Computed values

* Sc4Ag3Zn2 in C2/m: r2SCAN meta-GGA magnetic transition temperature (MFA) 135 K, Weiss constant θ 135 K, width of the magnon spectrum 368 meV
* tetragonal SrFeAuP in P4/nmm: r2SCAN meta-GGA magnetic transition temperature (MFA) 622 K, Weiss constant θ -1070 K, width of the magnon spectrum 360 meV, spin-wave velocity v_sw (maximum) 110 km s⁻¹
* monoclinic KGdCuO3 in C2/m: r2SCAN meta-GGA magnetic transition temperature (MFA) 455 K, Weiss constant θ -13 K
* monoclinic Ni(SCN)2 in C2/m: r2SCAN+rVV10 magnetic transition temperature (MFA) 101 K, Weiss constant θ 75 K, width of the magnon spectrum 47 meV, spin-wave velocity v_sw (maximum) 5.3 km s⁻¹, spin-wave velocity along the slowest direction 0.61 km s⁻¹ [experiment: Curie-Weiss temperature 29 K (from the magnetic susceptibility, on a powder)]